Simulation summary

Calculations on amorphous Ge35Te65 with r²SCAN+rVV10 (remark: a learned potential made the glass; this method failed its lab check; its conductivities tend to be low) yield a thermal conductivity at 100 K from Allen-Feldman theory of 0.133 W m-1 K-1, a thermal conductivity at 150 K from Allen-Feldman theory of 0.138 W m-1 K-1, a thermal conductivity at 200 K from Allen-Feldman theory of 0.140 W m-1 K-1, a thermal conductivity at 250 K from Allen-Feldman theory of 0.141 W m-1 K-1, a thermal conductivity at 400 K from Allen-Feldman theory of 0.142 W m-1 K-1 and a thermal conductivity at 500 K from Allen-Feldman theory of 0.142 W m-1 K-1.

Calculations on Y6IrS5 (#12) with DFT-r2SCAN yield a C_abs/V of a small sphere in water (400–700 nm) of 22 μm²/μm³ and a C_abs/V of a small sphere in water (700–1350 nm) of 9.9 μm²/μm³.

Calculations on Rb2TlPuO6 (I4/mmm) with r²SCAN shifted to the HSE06 gap yield a n_⊥c (λ = 589 nm) of 2.21 and a refractive index n_c at 589 nm of 2.27.

With PBEsol + spin-orbit coupling, we obtain for HfTiN2 (R-3m) an ω_p of 7.2 eV, an rms electron speed at E_F of 0.74 ×10⁶ m/s, a N_↑(E_F) + N_↓(E_F) of 0.38 per eV per atom, an EPC constant λ of 0.69, an electron–phonon transport coupling constant λ_tr of 0.91 and a phonon energy at 50% of the integrated transport EPC strength λ_tr of 27 meV.

Calculations on holes in FeSi4P4 (P1) with r²SCAN + spin-orbit coupling (remark: The undoped crystal's own electrons and holes change the coefficient by 10 μV/K or more up to 10¹⁸ per cm³ at 900 K, and the second set's often at heavier doping and lower temperature too. Those values hang on the gap, and on giving electrons and holes the same relaxation time. r2SCAN usually makes a gap too narrow. HSE06 gives these bands a gap of 1.76 eV) yield a Seebeck coefficient at 900 K and a carrier concentration of 1e+18 cm⁻³ of 650 uV/K, a Seebeck coefficient at 900 K and a carrier concentration of 1e+19 cm⁻³ of 637 uV/K, a Seebeck coefficient at 900 K and a carrier concentration of 1e+20 cm⁻³ of 441 uV/K and a Seebeck coefficient at 900 K and a carrier concentration of 1e+21 cm⁻³ of 246 uV/K.

With HSE06 + spin-orbit coupling, we obtain for electron transport in La3GaO6 (#36) a Seebeck coefficient at 300 K and a carrier concentration of 1e+18 cm⁻³ of -416 uV/K, a Seebeck coefficient at 300 K and a carrier concentration of 1e+19 cm⁻³ of -225 uV/K, a Seebeck coefficient at 300 K and a carrier concentration of 1e+20 cm⁻³ of -76 uV/K and a Seebeck coefficient at 300 K and a carrier concentration of 1e+21 cm⁻³ of -21 uV/K.

With PET-MAD-S 1.6 (machine-learned potential), we obtain for PbSi7C3Ge5 (#160) (under 4 GPa) a mean atomic volume of 17.4 Å3/atom.

Calculations on C12H8B2I2 (#12) with r²SCAN+rVV10 yield a mean atomic volume of 12.4 Å3/atom. Experimentally, C12H8B2I2 (C2/m) has a volume of 13.15 Å³/atom (293 K, diffraction).

With DFT-HSE06, we obtain for BaUNpS6 (P-31c) a calculated electronic band gap of 2.18 eV.

Calculations on Al2MoO6 (P42/mnm) with r²SCAN+U yield a G of 137 GPa and a Young modulus of 344 GPa.

Calculations on Hf2Ti2CN3 (#65) with MACE-MPA-0 (machine-learned potential) yield a lowest zone-center optical phonon frequency (negative if imaginary) of 88.39 cm-1.

Calculations on CsHoZnTe3 (#63) (at the r2SCAN+rVV10 geometry) with PBE0 (remark: 4f levels left out) yield a calculated electronic band gap of 2.72 eV. Measurements on CsHoZnTe3 (Cmcm) find a band gap of 2.12 eV (approximate value).

With r²SCAN+rVV10, we obtain for ZnIn2Te4 (#82) a Zn 3d electron count per atom (filled states) of 10, an occupied Zn 3d band center relative to the valence band maximum of -6.85 eV, an In 5s electron count per atom (filled states) of 1.1, an occupied In 5s band center relative to the valence band maximum of -5.97 eV, an In 5p electron count per atom (filled states) of 1.8 and a Te 5s electron count per atom (filled states) of 1.8.

With r²SCAN+rVV10, we obtain for Na3YPu2Se6 (#12) a net spin moment of 0.83 μB/atom.

With DFT-r2SCAN, we obtain for CaLaMgAl2Si3O12(OH) (P21/m) a H 1s electron count per atom (filled states) of 0.4, an occupied H 1s band center relative to the valence band maximum of -6.29 eV, a Si 3p electron count per atom (filled states) of 0.9, an occupied Si 3p band center relative to the valence band maximum of -4.31 eV, an O 2p electron count per atom (filled states) of 5.2 and an occupied O 2p band center relative to the valence band maximum of -2.60 eV.

Calculations on TiTaNiPd (#99) with DFT-r2SCAN yield a density of states at the Fermi level with spin-orbit coupling of 0.49 per eV per atom.

With r²SCAN+rVV10, we obtain for Ba3TaAs3O (#62) a G of 17.0 GPa, a Young modulus of 45.0 GPa, a Poisson ratio of 0.32, a density of 5.47 g cm⁻³, an inverse volume compressibility of 41.7 GPa and an A^U of 1.5.

With DFT-r2SCAN, we obtain for Rb3La3PuO8 (#166) a formation enthalpy of -2.95 eV per atom.

With DFT-r2SCAN, we obtain for ScPtZn (#63) a vibrational Helmholtz energy A_vib at 50 K of 27 meV per atom, a vibrational Helmholtz energy A_vib at 100 K of 23 meV per atom, a vibrational Helmholtz energy A_vib at 200 K of 2 meV per atom, a vibrational Helmholtz energy A_vib at 298 K of -31 meV per atom, a vibrational Helmholtz energy A_vib at 600 K of -173 meV per atom and a vibrational Helmholtz energy A_vib at 1000 K of -422 meV per atom.

With DFT-r2SCAN, we obtain for Ca3Au2Zn2As4 (P-3m1) a C_abs/V of a small sphere in water (400–700 nm) of 7.6 μm²/μm³ and a C_abs/V of a small sphere in water (700–1350 nm) of 2.5 μm²/μm³.

With DFT-r2SCAN, we obtain for B4Al2N3P3 (#21) (remark: without LO-TO splitting) a highest-frequency Γ mode without LO–TO splitting of 903 cm-1.

With r²SCAN+U, we obtain for SrZnMn(PO4)2 (#2) (evaluated at temperature T = 300 K) an intragranular κ_lat along the a axis (grain size 100 nm) of 1.9 W m-1 K-1, a single-grain lattice thermal conductivity κ_l (b axis, 100 nm grain) of 1.7 W m-1 K-1 and a single-grain lattice thermal conductivity κ_l (c axis, 100 nm grain) of 1.7 W m-1 K-1.

With r²SCAN+rVV10, we obtain for BaSrMgCl6 (P-31c) a mean atomic volume of 30.2 Å3/atom.

Calculations on AlMoO3 (#11) (evaluated at temperature T = 600 K) with r²SCAN+U yield an a-axis lattice thermal conductivity of 12 W m-1 K-1, a lattice thermal conductivity along the b axis of 20 W m-1 K-1 and a κ_L along c of 7.6 W m-1 K-1.

Calculations on In3Se4 (#227) with DFT-r2SCAN yield a mean atomic volume of 27.7 Å3/atom.

With DFT-r2SCAN, we obtain for NaLi2YSb2 (#164) a density of 4.485 g cm⁻³, an average nearest-neighbour interatomic distance of 2.866 Å, a cell parameter a of 4.622 Å, a unit-cell parameter c of 7.390 Å and a mean Sb-site bond distance (CN = 3) of 2.768 Å.

With DFT-r2SCAN, we obtain for Sr3Au4Si2 (#12) an elastic stiffness constant C44 of 24.9 GPa, an elastic stiffness constant C55 of 30.6 GPa, an elastic stiffness constant C66 of 23.6 GPa, an elastic stiffness constant C15 of -13.6 GPa, an elastic stiffness constant C25 of -12.7 GPa and an elastic stiffness constant C35 of -15.5 GPa.

Calculations on CrFe2Pt (#139) with DFT-r2SCAN yield a DOS at the Fermi level of 0.52 per eV per atom.

Calculations on AlC3NS2Cl5 (#2) with r²SCAN+rVV10 yield an Al 3p electron count per atom (filled states) of 0.8, an occupied Al 3p band center relative to the valence band maximum of -2.80 eV, a C 2p electron count per atom (filled states) of 2.4, an occupied C 2p band center relative to the valence band maximum of -5.85 eV, a N 2p electron count per atom (filled states) of 3.3 and an occupied N 2p band center relative to the valence band maximum of -4.29 eV.

With r²SCAN with HSE06 band edges, we obtain for Se_As in ZnAs (#61) (under the most favorable growth conditions for the defect) a formation energy (E_F = E_g/2) of 1.34 eV.

With DFT-HSE06, we obtain for Ti_La in amorphous La0.4O0.6 (site-averaged) (remark: this method missed its lab check; a learned potential made the glass) a vertical charge transition level above the VBM, charge 0 to +1 of 1.96 eV, a vertical trap depth below the conduction band edge for q = 0 → +1 of 2.78 eV, a vertical charge transition level above the VBM, charge -1 to 0 of 3.14 eV and a vertical trap depth below the conduction band edge for q = -1 → 0 of 1.64 eV.

Calculations on NbAs (#109) ((110) in-plane biaxial strain of +1%) with DFT-r2SCAN yield a mean atomic volume of 17.9 Å3/atom. As measured, unstrained NbAs (I41md) has a volume of 17.39 Å³/atom (diffraction).